Simulation summary

GGA-PBEsol predicts that pyrite-type MgTe2 (space group Pa-3, No. 205) has a lowest optical phonon at the zone centre (negative if imaginary) of 52.91 cm⁻¹, a mean linear thermal expansion coefficient at 300 K of 13.12 10⁻⁶/K, a mean Grüneisen parameter at 300 K of 1.206, a heat capacity at constant pressure at 300 K of 72.75 J/(mol K) and an entropy at 298.15 K of 122.01 J/(mol K).
GGA-PBEsol predicts that tetragonal MgCdO2 (magnesium cadmium oxide) (space group P4/mmm, No. 123) has a mean linear thermal expansion coefficient at 300 K of 17.00 10⁻⁶/K, a heat capacity at constant pressure at 300 K of 88.88 J/(mol K) and an entropy at 298.15 K of 98.68 J/(mol K).
r2SCAN+rVV10, harmonic gives rhombohedral Cs4KBr5 (cesium potassium bromide) (space group R-3m, No. 166) a ratio of the lowest phonon gap's upper edge to its lower (1 if there is no gap) by r2SCAN of 1, a zero-point energy by r2SCAN of 12.6 meV per atom and a vibrational entropy at 298 K by r2SCAN of 553 J/(mol K).
GGA-PBEsol gives D022 NbNi3 a lowest optical phonon at the zone centre (negative if imaginary) of 181.8 cm⁻¹, a mean linear thermal expansion coefficient at 300 K of 8.953 10⁻⁶/K, a thermal expansion coefficient across the c axis at 300 K of 7.786 10⁻⁶/K, a thermal expansion coefficient along the c axis at 300 K of 11.29 10⁻⁶/K, a mean Grüneisen parameter at 300 K of 1.914 and a heat capacity at constant pressure at 300 K of 95.24 J/(mol K).
PBEsol with the coupling to phonons gives cubic intermetallic NaAg2 (space group Fd-3m, No. 227) a Sommerfeld coefficient γ of 2.31 mJ/(mol K²). When NaAg2 (Fd-3m) is measured, the Sommerfeld coefficient is 2.7 mJ/(mol K²) (corrected for about 5 wt% of silver impurity, from the low-temperature heat capacity, on a polycrystal).
GGA-PBEsol predicts that LiZnP (space group F-43m) (at 12 GPa) has a lowest optical phonon at the zone centre (negative if imaginary) of 290.7 cm⁻¹, a mean linear thermal expansion coefficient at 300 K of 8.197 10⁻⁶/K, a mean Grüneisen parameter at 300 K of 1.148, a heat capacity at constant pressure at 300 K of 61.95 J/(mol K) and an entropy at 298.15 K of 63.36 J/(mol K).
GGA-PBEsol predicts that cubic MgBNi3 (space group Pm-3m, No. 221) has a lowest optical phonon at the zone centre (negative if imaginary) of 82.23 cm⁻¹, a mean linear thermal expansion coefficient at 300 K of 9.521 10⁻⁶/K, a mean Grüneisen parameter at 300 K of 1.503, a heat capacity at constant pressure at 300 K of 107.35 J/(mol K) and an entropy at 298.15 K of 134.85 J/(mol K).
PBEsol+DMFT at 600 K predicts that cubic LaTiO3 (space group Pm-3m) has a magnetic ions' share of the states at the poorer edge of the gap by DMFT, taken as 0 if there is no gap or a wide band sets it of 0.0 % and an electronic heat capacity coefficient by DMFT of 7.0 mJ/(mol K²).
GGA-PBEsol predicts that rhombohedral Ti2NbB6 (titanium niobium boride) (space group R-3m, No. 166) has a mean linear thermal expansion coefficient at 300 K of 4.771 10⁻⁶/K, a mean Grüneisen parameter at 300 K of 1.362, a heat capacity at constant pressure at 300 K of 136.89 J/(mol K) and an entropy at 298.15 K of 91.17 J/(mol K).
PBEsol, harmonic predicts that Rh2BeH2 (space group I4/mmm) has a vibrational entropy at 298 K by PBEsol of 84.0 J/(mol K), a lowest phonon among the waves that double the cell (negative if imaginary) by PBEsol of 63 cm⁻¹, a highest phonon at Γ without the LO shift by PBEsol of 1058 cm⁻¹, a mean phonon frequency by PBEsol of 532 cm⁻¹, a zero-point energy by PBEsol of 98.9 meV per atom and a ratio of the lowest phonon gap's upper edge to its lower (1 if there is no gap) by PBEsol of 1.62.
r2SCAN+rVV10, harmonic, at constant volume predicts that CsAuTe (space group Pmma) (element: Te) has a harmonic heat capacity at 298 K by r2SCAN of 73.8 J/(mol K).
PBEsol, harmonic, at constant volume predicts that rhombohedral Ca2NiFeO6 (calcium nickel iron oxide) (space group R-3, No. 148) has a harmonic heat capacity at 298 K by PBEsol of 202 J/(mol K).
a learned potential, quasi-harmonic to first order, at constant pressure, on a structure that the potential relaxed and DFT didn't predicts that La4Pb3 (space group I-43d) has a heat capacity at constant pressure at 300 K by a learned potential of 174.3 J/(mol K).
PET-OMAD-S (machine-learned potential) gives rock-salt PbSe (space group Fm-3m, No. 225) a mean linear thermal expansion coefficient at 300 K of 21.85 10⁻⁶/K, a mean Grüneisen parameter at 300 K of 2.177, a heat capacity at constant pressure at 300 K of 51.32 J/(mol K) and an entropy at 298.15 K of 105.00 J/(mol K). Experimentally, PbSe (Fm-3m) has a linear thermal expansion coefficient of 19.4 10⁻⁶/K (cubic, 300 K), a Grüneisen parameter of 1.65 (NaCl type), a heat capacity of 50.2 J/(mol K) and a standard entropy of 102.5 J/(mol K) (clausthalite, 298.15 K).
LDA predicts that bcc Nb (at 8 GPa) has a mean linear thermal expansion coefficient at 300 K of 5.746 10⁻⁶/K, a mean Grüneisen parameter at 300 K of 1.529, a heat capacity at constant pressure at 300 K of 24.74 J/(mol K) and an entropy at 298.15 K of 33.74 J/(mol K). As measured, Nb (Im-3m) at ambient pressure has a linear thermal expansion coefficient of 7.2 10⁻⁶/K (mean up to 100 C), a heat capacity of 24.6 J/(mol K) (standard conditions) and a standard entropy of 36.54 J/(mol K) (298 K). As measured, Nb (bcc, Im-3m) at ambient pressure has a Grüneisen parameter of 1.6 (293 K).
PBEsol, harmonic predicts that rhombohedral Na3VO4 (sodium vanadium oxide) (space group R3c, No. 161) has a ratio of the lowest phonon gap's upper edge to its lower (1 if there is no gap) by PBEsol of 1.2, a zero-point energy by PBEsol of 60.3 meV per atom, a vibrational entropy at 298 K by PBEsol of 190.4 J/(mol K) and a harmonic heat capacity at 298 K by PBEsol of 158.4 J/(mol K). When Na3VO4 (phase not stated) is measured, the standard entropy is 189.6 J/(mol K) (298 K) and the heat capacity is 164.85 J/(mol K) (298 K).
PBEsol, quasi-harmonic to first order, at constant pressure, with the electrons' part, if any predicts that cubic SrRu4Sb12 (strontium ruthenium antimonide) (space group Im-3, No. 204) has a heat capacity at constant pressure at 300 K by PBEsol of 418 J/(mol K).
GGA-PBEsol gives c-BN a mean linear thermal expansion coefficient at 300 K of 1.650 10⁻⁶/K, a mean Grüneisen parameter at 300 K of 0.834, a heat capacity at constant pressure at 300 K of 16.216 J/(mol K) and an entropy at 298.15 K of 6.618 J/(mol K). In experiments on it, the linear thermal expansion coefficient is 1.15 10⁻⁶/K (cubic, 298 K) and the heat capacity is 14.9 J/(mol K) (cubic, 300 K). In experiments on BN (phase not stated), the standard entropy is 14.8 J/(mol K) (298 K).
PBEsol+DMFT at 600 K with a fixed double counting predicts that CoFeSe4 (space group P21/c) (double counting: fixed, kelvin: 600) has a magnetic ions' share of the states at the poorer edge of the gap by DMFT, taken as 0 if there is no gap or a wide band sets it of 0.0 % and an electronic heat capacity coefficient by DMFT of 27.6 mJ/(mol K²).
LDA predicts that Li2MgIn (space group Fm-3m) has a lowest optical phonon at the zone centre (negative if imaginary) of 150.5 cm⁻¹, a mean linear thermal expansion coefficient at 300 K of 30.04 10⁻⁶/K, a mean Grüneisen parameter at 300 K of 1.556, a heat capacity at constant pressure at 300 K of 92.96 J/(mol K) and an entropy at 298.15 K of 116.36 J/(mol K).
r2SCAN+U, harmonic gives rhombohedral CuNiF6 (copper nickel fluoride) (space group R-3, No. 148) a vibrational entropy at 298 K by r2SCAN+U of 166.4 J/(mol K), a lowest phonon among the waves that double the cell (negative if imaginary) by r2SCAN+U of 88 cm⁻¹, a ratio of the lowest phonon gap's upper edge to its lower (1 if there is no gap) by r2SCAN+U of 1, a highest phonon at Γ without the LO shift by r2SCAN+U of 586 cm⁻¹, a most imaginary phonon (negative, or 0 if there is none) by r2SCAN+U of 0 cm⁻¹ and a lowest optical phonon at Γ (negative if imaginary) by r2SCAN+U of 150 cm⁻¹.
a learned potential, harmonic, on a structure that the potential relaxed and DFT didn't gives hexagonal Gd2O3 (space group P-3m1) a ratio of the lowest phonon gap's upper edge to its lower (1 if there is no gap) by a learned potential of 1, a zero-point energy by a learned potential of 53.5 meV per atom and a vibrational entropy at 298 K by a learned potential of 120.5 J/(mol K). Measurements on Gd2O3 (cubic, Ia-3) find a standard entropy of 150.6 J/(mol K) (298.15 K).
GGA-PBEsol gives tetragonal TaWN (tantalum tungsten nitride) (space group P4/nmm, No. 129) a lowest optical phonon at the zone centre (negative if imaginary) of 110.6 cm⁻¹, a mean linear thermal expansion coefficient at 300 K of 4.942 10⁻⁶/K, a mean Grüneisen parameter at 300 K of 1.821, a heat capacity at constant pressure at 300 K of 62.76 J/(mol K) and an entropy at 298.15 K of 73.38 J/(mol K).
GGA-PBEsol gives α-ZrSi (space group Pnma, No. 62) a lowest optical phonon at the zone centre (negative if imaginary) of 150.4 cm⁻¹, a mean linear thermal expansion coefficient at 300 K of 7.077 10⁻⁶/K, a mean Grüneisen parameter at 300 K of 1.527, a heat capacity at constant pressure at 300 K of 44.42 J/(mol K) and an entropy at 298.15 K of 47.08 J/(mol K). Measurements on ZrSi (phase not stated) find a linear thermal expansion coefficient of 8.3 10⁻⁶/K.
harmonic phonons (r2SCAN+U, with PBE+U's Born charges) predicts that 2H-CuFeO2 (space group P63/mmc, No. 194) has a vibrational entropy at 298 K by r2SCAN+U of 87.2 J/(mol K), a lowest phonon among the waves that double the cell (negative if imaginary) by r2SCAN+U of 31 cm⁻¹, a ratio of the lowest phonon gap's upper edge to its lower (1 if there is no gap) by r2SCAN+U of 1.14, a highest phonon at Γ without the LO shift by r2SCAN+U of 728 cm⁻¹, a most imaginary phonon (negative, or 0 if there is none) by r2SCAN+U of 0 cm⁻¹ and a lowest optical phonon at Γ (negative if imaginary) by r2SCAN+U of 51 cm⁻¹. When CuFeO2 (R-3m) is measured, the standard entropy is 88.88 J/(mol K) (298 K). When CuFeO2 (rhombohedral delafossite, R-3m) is measured, the highest zone-centre phonon is 692.3 cm⁻¹ (single crystal, Raman spectroscopy).
GGA-PBEsol predicts that cubic MgTe (magnesium telluride) (space group F-43m, No. 216) has a mean linear thermal expansion coefficient at 300 K of 3.801 10⁻⁶/K, a mean Grüneisen parameter at 300 K of 0.356, a heat capacity at constant pressure at 300 K of 47.00 J/(mol K) and an entropy at 298.15 K of 77.62 J/(mol K). In the lab, MgTe (hexagonal, P63mc) shows a standard entropy of 74.5 J/(mol K) (298 K).
a learned potential, harmonic, on a structure that the potential relaxed and DFT didn't predicts that BaAuHS (space group R3m) (element: Ba) has a ratio of the lowest phonon gap's upper edge to its lower (1 if there is no gap) by a learned potential of 1.43, a zero-point energy by a learned potential of 71.0 meV per atom, a vibrational entropy at 298 K by a learned potential of 145.2 J/(mol K) and a mean frequency of Ba's vibrations by a learned potential of 79 cm⁻¹.
r2SCAN, quasi-harmonic to first order, at constant pressure, with the electrons' part, if any gives zircon-type LuPO4 (space group I41/amd) a heat capacity at constant pressure at 300 K by r2SCAN of 99.6 J/(mol K). Measurements on LuPO4 (I41/amd) find a heat capacity of 99.72 J/(mol K) (298.15 K, fit to adiabatic and drop calorimetry).
GGA-PBEsol gives rock-salt TaC (space group Fm-3m) (at 8 GPa) a mean linear thermal expansion coefficient at 300 K of 4.619 10⁻⁶/K, a mean Grüneisen parameter at 300 K of 1.872, a heat capacity at constant pressure at 300 K of 36.56 J/(mol K) and an entropy at 298.15 K of 39.90 J/(mol K). In the lab, TaC (Fm-3m) at ambient pressure shows a standard entropy of 10.1 cal/(mol K) (298 K, S298 - S0, without zero-point entropy). In the lab, TaC (cubic, Fm-3m) at ambient pressure shows a heat capacity of 36.6 J/(mol K). In the lab, TaC (face-centred cubic, Fm-3m) at ambient pressure shows a linear thermal expansion coefficient of 6.61 10⁻⁶/K.
PET-MAD, harmonic (on a structure that the potential relaxed and DFT didn't) gives KNO3 (space group R3m) a ratio of the lowest phonon gap's upper edge to its lower (1 if there is no gap) by a learned potential of 3.93, a zero-point energy by a learned potential of 87.9 meV per atom, a vibrational entropy at 298 K by a learned potential of 128.0 J/(mol K) and a harmonic heat capacity at 298 K by a learned potential of 84.5 J/(mol K). In the lab, KNO3 (Pnma) shows a heat capacity of 96.29 J/(mol K) (298 K). In the lab, KNO3 (α, orthorhombic, G0_2, Pnma) shows a standard entropy of 133.05 J/(mol K) (298 K).
GGA-PBEsol gives ZnO (space group F-43m) a mean linear thermal expansion coefficient at 300 K of 3.505 10⁻⁶/K, a mean Grüneisen parameter at 300 K of 0.542, a heat capacity at constant pressure at 300 K of 40.26 J/(mol K) and an entropy at 298.15 K of 45.10 J/(mol K). In the lab, ZnO (P63mc) shows a linear thermal expansion coefficient of 3 10⁻⁶/K (ceramic, 298 K, 0.5% porosity). In the lab, ZnO (hexagonal, P63mc) shows a heat capacity of 40.2 J/(mol K) (single crystal). In the lab, ZnO (wurtzite, P63mc) shows a Grüneisen parameter of 0.806 (single crystal, 293 K, ultrasonic pulse). In the lab, ZnO (zincite, P63mc) shows a standard entropy of 43.64 J/(mol K) (298 K).
GGA-PBEsol gives cubic intermetallic MgAgSn (space group F-43m, No. 216) a lowest optical phonon at the zone centre (negative if imaginary) of 141.2 cm⁻¹, a mean linear thermal expansion coefficient at 300 K of 16.27 10⁻⁶/K, a mean Grüneisen parameter at 300 K of 1.749, a heat capacity at constant pressure at 300 K of 74.46 J/(mol K) and an entropy at 298.15 K of 116.67 J/(mol K).